compound, symmetry, system, method, remark, result, lab value
Nb₈N, "P4₂/mnm, no. 136", -, r2SCAN, -, bulk modulus 195 GPa, -
CsTlGeF6, P312, -, r2SCAN, -, energy above hull 58 meV/atom; cohesive energy 4.01 eV/atom; density 4.45 g/cm³; formation energy with spin-orbit coupling -2.659 eV/atom, -
Mg₈AuZn₂, "Immm, no. 71", -, r2SCAN, -, interband ε2 (3 eV) 7.8; interband ε2 (5 eV) 1.4, -
MgZnSeS, R3m, Al on Zn's site, r2SCAN with HSE06 band edges, -, transition level above valence band (+1/0) 2.98 eV; transition level below conduction band (+1/0) 0.04 eV, -
AgCd₂CoF₈, "Cmmm, no. 65", -, r2SCAN+U, -, energy of formation -2.1 eV/atom, -
PbGe₇, "I4̄2m, no. 121", -, LDA, -, elastic constant C33 108.8 GPa; elastic constant C44 55.91 GPa; Poisson's ratio (Hill average) 0.213; longitudinal speed of sound in a polycrystal 4.450 km/s; transverse speed of sound in a polycrystal 2.688 km/s; elastic Debye temperature 308.8 K, -
AgGeTe₂, "Pmn2₁, no. 31", -, r2SCAN+rVV10, -, mean Bader charge (Ag) 0.15 e; mean Bader charge (Ge) 0.37 e; mean Bader charge (Te) -0.26 e, -
Ti3NbAl3, P63/m, -, r2SCAN, -, nearest neighbours (Ti–Al) 2.70 Å; nearest neighbours (Nb–Al) 2.82 Å, -
BaPbF6, R-3, "Pb on Ba's site, in the growth that favours it most", r2SCAN with HSE06 band edges, further charges may be stable, formation energy with Fermi level at valence band top (charge +2) -2.98 eV; formation energy with Fermi level at valence band top (charge +1) -1.12 eV; formation energy with Fermi level at valence band top (charge 0) 0.19 eV, -
Ta₂W₉Mo, "P3̄m1, no. 164", -0.8% (112̄0) biaxial strain, PET-OMAD-S (machine-learned potential), -, "energy relative to the unstrained cell 2.674 meV/atom; mean in-plane stress, positive in tension -3.442 GPa", -
Fe₃Ga₄, "C2/m, no. 12", -, r2SCAN, -, largest spin moment within a sphere 2.54 μB, "ordered moment = 1.5 μB (base-centered monoclinic, for Fe, SQUID magnetometry)"
Hf₄C₂BiP, "P6̄m2, no. 187", -, r2SCAN, -, interband ε2 (0.5 eV) 41; interband ε2 (0.75 eV) 34; interband ε2 (1 eV) 44; interband ε2 (1.25 eV) 39; interband ε2 (1.5 eV) 30; interband ε2 (2 eV) 16, -